Simulation summary

| Crystal | Space group | System | Functional | Result | lab value |
|---|---|---|---|---|---|
| F$_4$LiO$_2$Tc | P$\bar{4}$2$_1$m, #113 | - | an independent-particle absorption spectrum (r2SCAN+rVV10, shifted to HSE06's gap) | birefringence Δn at 589 nm 0.036; refractive index at 589 nm 1.98; calculated blueshift of the optical absorption onset from the electronic band gap 0.05 eV | - |
| rock-salt strontium monoxide | - | at 12 GPa | PBEsol | lattice constant a 4.963 Å; D$_{calc}$ 5.629 g/cm3; mean nearest-neighbor separation 2.482 Å; distance from oxygen to the closest atom in its first coordination shell 2.482 Å; maximum first-shell bond length around oxygen 2.482 Å; relative change in volume ΔV/V$_0$ -9.650 % | SrO (rock salt, Fm-3m) at ambient pressure: density = 5.009 g/cm³ (polycrystal); SrO (rocksalt, Fm-3m) at ambient pressure: a = 5.16 Å (298 K) |
| Ba$_3$NSn | P6$_3$/mmc, #194 | - | r2SCAN+rVV10 | degree of current spin polarization (negative when minority-spin dominated) -53 %; √⟨v_F²⟩ 3.12 10⁵ m/s; ω$_p$,min over all directions 1.80 eV; resistivity × mean free path (ρλ) 33.8 10⁻¹⁶ Ω m²; best-axis resistivity scaling figure of merit ρ$_0$ × λ 29.3 10⁻¹⁶ Ω m²; resistivity times electron mean free path along the axis where the product is largest 48.9 10⁻¹⁶ Ω m² | - |
| Gadox (gadolinium oxysulphide) | - | - | r2SCAN | largest atom-resolved magnetic moment 6.86 μ_B; μ_0M_s 0.00 T; ferromagnetic stabilization energy relative to the lowest competing magnetic order -6 meV per magnetic atom | ordered moment = 6.78 μB (powder, for Gd, 1.8 K, magnetisation plateau above 12 T) |
| NaAgI2 | P4/mmm | - | r2SCAN | cell volume per atom 30.7 Å3/atom | - |
| Ni$_7$Zn$_9$ | P4/mmm, #123 | - | r2SCAN | total magnetic moment per atom 0.00 μ_B/atom | - |
| ε-hafnium(II) hydride | - | - | r2SCAN | cell volume per atom 8.6 Å3/atom | volume = 8.79 Å³/atom (diffraction) |
| CGe$_3$Mo$_5$ | P6$_3$/mcm, #193 | - | r2SCAN | formation energy -0.07 eV atom⁻¹ | - |
| As$_2$BaPd$_2$ | P4/nmm, #129 | - | r2SCAN | D$_{calc}$ 7.85 g/cm3; decomposition energy (negative if stable) 16 meV atom⁻¹; cohesive energy per atom 4.03 eV atom⁻¹; DOS at E$_F$ 0.56 per eV per atom | - |
| divanadium pentoxide (V$_2$O$_5$) | C2/m, #12 | - | r2SCAN+rVV10 | D$_{calc}$ 3.24 g/cm3; decomposition energy (negative if stable) 36 meV atom⁻¹; cohesive energy per atom 5.91 eV atom⁻¹ | V2O5 (orthorhombic, Pmmn): density = 3.35 g/cm³, cohesive energy = 3802 kJ/mol (atomization energy at 0 K) |
| Ga$_2$Pd$_2$Sr | I4/mmm, #139 | - | r2SCAN | D$_{calc}$ 7.25 g/cm3; decomposition energy (negative if stable) 33 meV atom⁻¹; cohesive energy per atom 3.87 eV atom⁻¹; DOS at E$_F$ 0.51 per eV per atom | - |
| Be$_{12}$Ga$_2$Nb$_2$Ni$_3$ | R$\bar{3}$m, #166 | - | r2SCAN | formation energy -0.28 eV atom⁻¹ | - |
| RuAl | P-6m2 | - | LDA | formation energy -0.46 eV atom⁻¹ | RuAl (Pm-3m): formation enthalpy = -0.64 eV/atom |
| BiSbTe3 | C2/m | sheet, 1 layer | PET-OMAD-S+D3(BJ) (machine-learned potential) | cleaving energy 0.74 J/m^2 | - |
| MAX-phase CGeTi$_2$ | - | at 12 GPa | vdW-DF-cx | density of states N(E) averaged over approximately E$_F$ ± 0.2 eV 0.354 states/eV per atom | - |
| Fe$_5$La$_2$Ni$_{12}$ | P6$_3$/mmc, #194 | - | r2SCAN | largest atom-resolved magnetic moment 2.89 μ_B; μ_0M_s 0.92 T; absolute value of the spin polarization at E$_F$ 60 %; ferromagnetic stabilization energy relative to the lowest competing magnetic order 53 meV per magnetic atom | - |
| ClLaNb$_2$O$_7$Rb$_2$ | P4/mmm, #123 | - | HSE06 | calculated minimum direct band gap 2.97 eV | - |
| B2 CoAl | Pm-3m | +2% uniaxial strain along [001] | optB86b-vdW | cell volume per atom 11.5 Å3/atom | - |
| As$_2$CuLaZn(01$\bar{1}$2) surface | P3m1, #156 | - | r2SCAN | surface energy per unit area 0.61 J/m^2 | - |
| D022 tantalum trialuminide | - | -3.6% biaxial strain in the (110) plane, other dimensions held | EAM (force field) | lowest optical phonon frequency at Γ (imaginary shown as negative) 120.6 1/cm | - |
| BN | F-43m | at 6 GPa | r2SCAN | cell volume per atom 5.8 Å3/atom | BN (F-43m) at ambient pressure: volume = 5.91 Å³/atom (diffraction) |
| Sm2Co15Ga2 | R-3m | - | r2SCAN | D$_{calc}$ 8.86 g/cm3; decomposition energy (negative if stable) 83 meV atom⁻¹; DOS at E$_F$ 0.65 per eV per atom | - |
| C | Fd-3m | - | HSEsol | calculated minimum vertical band gap 6.986 eV | smallest direct gap = 7.3 eV (diamond) |
| wurtzite indium monophosphide | P6$_3$mc, #186 | - | PBEsol | lowest optical phonon frequency at Γ (imaginary shown as negative) 51.89 1/cm | - |